DFT results

Compound	Space group	System	Theory	Remark	Result	expt.
Mn2GeSe4	I-42m	at 300 K	r2SCAN+rVV10	-	phononic part of the thermal conductivity for heat flow along the crystallographic a axis 2.8 W/m·K; b-axis lattice thermal conductivity 2.8 W/m·K; κ_L,c 5.2 W/m·K	-
FeNiPd4	C2/m, #12	-	r²SCAN	-	average Bader volume of Fe 10.9 Å3; average Bader volume of Ni 11.6 Å3; average Bader volume of Pd 15.3 Å3	-
V6WO12	R-3	neutral O interstitial, 38-atom cell, from the pure elements	r2SCAN+D3(BJ)-ATM	-	E_form -2.46 eV	-
Ni3AsS	Pmc2_1, #26	-	r²SCAN	-	plasma frequency 3.12 eV; rms electron group velocity at E_F 2.63 ×10⁵ m/s; resistivity–mean free path product (ρλ) 15.2 ×10⁻¹⁶ Ω m²; lowest plasma frequency ω_p 2.35 eV; maximum plasma energy ħω_p 4.10 eV; ρλ along the most favorable axis 9.59 ×10⁻¹⁶ Ω m²	-
Ca2Mg2Zn	C2/c, #15	-	r²SCAN	-	formation energy -0.12 eV/atom	-
monoclinic LaBO3	-	-	r²SCAN	-	O 2p electron count per atom (filled states) 4.8; occupied O 2p band centre relative to the VBM -2.52 eV	-
Zn2RhF8	C2/m, #12	-	HSE06	-	theoretical E_g^dir 2.19 eV	-
3R-CuInO2	-	neutral V_{O}, O-rich conditions	r²SCAN	-	E_form 4.16 eV	-
TaTiMn4B2	Amm2, #38	+1.6% uniaxial deformation along [100]	SOGGA	-	magnetic moment per atom 0.15 μ_B/atom	-
CuAu-ordered AgInS2(0 0 1) surface	-	-	r2SCAN+rVV10	-	surface energy γ 0.41 J/m²	-
Ba2RuRhGe2	P-4m2, #115	-	HSE06	-	theoretical E_g 0.00 eV	-
Tl2PbCu(NO2)6	Fmmm, #69	-	r²SCAN	-	B/G 2.57; compressional wave velocity 3.26 km/s; v_t 1.65 km/s; mean sound speed 1.85 km/s; Debye temp. 229 K; glass limit of κ_lat 0.63 W/m·K	-
CuSn(NH3)2(OH)6	P-1	-	r2SCAN+U+rVV10	-	modulus of the Cu atomic spin moment with SO coupling 0.70 μB	-
BaCaBi	I4/mmm, #139	-	r2SCAN+rVV10	-	abs. cross section per particle volume (small sphere in water, 400–700 nm) 10 μm²/μm³; abs. cross section per particle volume (small sphere in water, 700–1350 nm) 3.3 μm²/μm³	-
AgAuGa2Te4	I-4, #82	hole carriers	r2SCAN+SOC	The undoped crystal's own electrons and holes change the coefficient by 10 μV/K or more up to 10¹⁸ per cm³ at 300 K, up to 10¹⁹ at 600 K and up to 10¹⁹ at 900 K, and the second set's often at heavier doping and lower temperature too. Those values, of which some even have their sign reversed, hang on the gap, and on giving electrons and holes the same relaxation time. r2SCAN usually makes a gap too narrow. HSE06 gives these bands a gap of 0.58 eV	300 K Seebeck coefficient when doped to 1e+18 carriers per cubic centimeter 331 μV/K; 300 K Seebeck coefficient when doped to 1e+19 carriers per cubic centimeter 184 μV/K; 300 K Seebeck coefficient when doped to 1e+20 carriers per cubic centimeter 86 μV/K; 300 K Seebeck coefficient when doped to 1e+21 carriers per cubic centimeter 32 μV/K	-
KLiIBr	P3m1	-	r2SCAN+rVV10	-	distance to the convex hull 77 meV/atom; cohesion energy 3.01 eV/atom; theoretical density 3.01 g cm⁻³; formation energy E_f calculated with spin–orbit coupling (SOC) -1.629 eV/atom	-
TaNb2W	F-43m, #216	-	r²SCAN	-	G 51.3 GPa; Young's modulus E 143 GPa; Poisson's ratio σ 0.39; theoretical density 13.2 g cm⁻³; hydrostatic bulk modulus 215 GPa; elastic anisotropy (universal index) 0.51	-
KNaNdTaO5	P4/nmm	Ti on Ta's site	r2SCAN with HSE06 band edges	4f levels left out	E(+1/0) - E_VBM 0.76 eV; donor ionization energy (+1/0) 4.21 eV; acceptor ionization energy (0/−1) 1.10 eV; E_CBM - E(0/−1) 3.87 eV	-
Y6P2NS3	C2/m	-	r²SCAN	-	yttrium 4d density of states at the Fermi energy per eV per yttrium atom 0.50; phosphorus 3p density of states at the Fermi energy per eV per phosphorus atom 0.079; nitrogen 2p density of states at the Fermi energy per eV per nitrogen atom 0.050; sulfur 3p density of states at the Fermi energy per eV per sulfur atom 0.071	-
ZrGa2Si	P4/mmm, #123	keeping the ZrGa2Al lattice	MS-B86bl	-	theoretical E_g 0.00 eV	-
SrH4P2O6	P-1	-	r2SCAN+rVV10	-	mean atomic volume 11.3 Å^3/atom	volume = 11.73 Å³/atom (diffraction)
W(110) on an In2O3(110) (bixbyite type) substrate	-	-	r2SCAN+rVV10	the interface didn't stay intact; this method failed a lab check: a work of adhesion's change between two substrates	W_sep 2.49 J/m²; W_ad (capped at 2γ_metal) 2.49 J/m²; contact angle 111 °	-
AuSnSb2	I-42d, #122	Si_{Sn}, 1 in every 8 substituted	HSE06	-	substitution energy E_sub 0.41 eV	-
Ba2RhBiN	P4/mmm	-	r2SCAN+rVV10	-	unscreened free-electron (Drude) plasma energy 4.14 eV; lowest principal unscreened plasma frequency 1.84 eV; lowest plasmon energy 6.97 eV; opaque-surface solar absorptance α_sol 53 %; hyperbolic bandwidth 1.11 eV	-
In5Al3P3As5	Pm	neutral As-on-P antisite (next to 3 Al and 1 In), 32-atom cell, from the pure elements	AM05	doubtful: it includes the strain energy of another functional's geometry	E_form 0.08 eV	-
Na2AcNpCl8	P2/m	-	r2SCAN+rVV10	-	distance to the convex hull 60 meV/atom; cohesion energy 4.28 eV/atom; theoretical density 4.16 g cm⁻³; formation energy E_f calculated with spin–orbit coupling (SOC) -2.452 eV/atom	-
Ba2ZnTeS5	Cmc21	-	r2SCAN+rVV10	-	nearest-neighbour Zn–S distance 2.27 Å; nearest-neighbour Te–S distance 2.46 Å; nearest-neighbour Ba–S distance 3.04 Å	-
FeW23N48	C222, #21	-	r²SCAN	-	mean atomic volume 20.5 Å^3/atom	-
Nb4MoGe3(1 0 1) surface	I4/mcm, #140	slab thickness = 6.8 Å	PBEsol	-	surface energy γ 2.19 J/m²	-
KBaNb2O5F	P4/mmm, #123	-	r²SCAN	-	G 88 GPa; Young's modulus E 223 GPa	-
Fe2Pd9Te	P4/mmm, #123	-	r2SCAN+SOC	-	MAE per unit volume -1.24 MJ/m³; anisotropy energy E_ani -0.71 meV per magnetic atom	-
Zr2N2O	C2/m, #12	neutral V_{Zr} (5-fold site), 30-atom supercell, elemental reference states	PBEsol	-	E_form 10.19 eV	-